DFT results

Sb2Te3 (P-3m1)
functional: r2SCAN+rVV10
volume: 33.4 Å3/atom
experiment: Sb2Te3 (R-3m): volume = 31.24 Å³/atom (diffraction)